Calculated properties

Fe₃ZrF₁₃ in #166 / r2SCAN / V/N: 15.2 Å³ per atom
ZrSiC₂ in #160 / PBEsol / V/N: 13.2 Å³ per atom
B1 AgCl / LDA / V/N: 19.2 Å³ per atom [experiment: volume 21.33 Å³/atom (diffraction)]
RuPo₂ in #12 / r2SCAN+rVV10 / V/N: 26.3 Å³ per atom
NaBC2O6 in C2 / r2SCAN / V/N: 11.6 Å³ per atom
CoAl₄ in #12, at 10 GPa / LDA / V/N: 12.8 Å³ per atom
Ra2Pt2I in P63/mmc / r2SCAN+rVV10 / V/N: 35.1 Å³ per atom
CdZn₂S₃ in #119 / PBEsol / V/N: 21.0 Å³ per atom
B4Sb3P in P-43m / PET-OMAD-S (machine-learned potential) / V/N: 16.0 Å³ per atom
half-Heusler MgPdSb / LDA / V/N: 19.9 Å³ per atom
huntite-type ErAl₃(BO₃)₄ / PBE / V/N: 9.2 Å³ per atom [experiment: volume 8.99 Å³/atom (296 K, diffraction)]
In₃STe₂ in #164 / PBE / V/N: 27.9 Å³ per atom